Computed values

formula  symmetry  theory  result  observed
hafnium silicate  F-43m  GGA-PBE  formation energy -3.09 eV/atom  HfSiO4 (I41/amd): formation enthalpy -2050 kJ/mol (powder, 298 K, drop solution calorimetry)
CuVO3  R3c  r²SCAN  density 5.45 g/cm³; energy above competing phases 62 meV/atom; cohesive energy 5.27 eV/atom  -